Simulation summary

According to PBEsol, rhombohedral Al7Cu2Hf3 [R-3m] has an enthalpy of formation of -0.35 eV atom⁻¹.
At the r2SCAN+rVV10 level, anti-K2NiF4-type Ba4Sb2O shows an electron density-of-states effective mass of 0.29 m₀, an electron effective density of states (Nc) at 300 K of 3.9e+18 per cm³, a spacing of the two lowest CBs of 0.43 eV, an effective mass of holes of 0.37 m₀, an effective hole mass for density of states calculations of 1.0 m₀ and an effective density of states for holes at T = 300 K of 2.6e+19 per cm³.
At the r2SCAN+D3(BJ) level, C5H5BrNO4Re [P-1] (at 3 GPa) shows a wavenumber of the lowest-lying optical phonon at the Brillouin zone centre (negative if imaginary) of 32.07 cm⁻¹.
According to r²SCAN, rhombohedral LiNO3 (10-17) [R-3c] has a γ_surf of 0.27 J m⁻².
According to r²SCAN, tetragonal CuCoY2C [P4/mmm] has a logarithmic volume derivative of the magnetic moment of 5.67 and a bulk modulus (K) of 104 GPa.
At the r2SCAN shifted to the HSE06 gap level, tetragonal MgLa2O4 [I4/mmm] shows an optical absorption edge at 1 μm⁻¹ (direct transitions only) of 5.53 eV, a calculated absorption threshold measured from the band-gap energy of 1.71 eV, an optical absorption edge at 10 μm⁻¹ (direct transitions only) of 5.98 eV, a 589 nm absorption coefficient due to k-conserving transitions of 0.00 per μm and a limiting efficiency of a 0.5-micrometre-thick solar cell based on the direct absorption spectrum of 0.0 %.
According to r2SCAN with HSE06 band edges, V on Ge's site in Ag2BeGeSe4 [I-4] (in the growth that favours it most) has a defect formation enthalpy with the Fermi energy at midgap of 0.67 eV.
At the r²SCAN level, güggenite (Cu2MgO3) (+1% uniaxial strain along [100]) shows a cell volume per atom of 9.9 Å3/atom. Experimentally, unstrained Cu2MgO3 (Pmmn) has a volume of 9.94 Å³/atom (diffraction).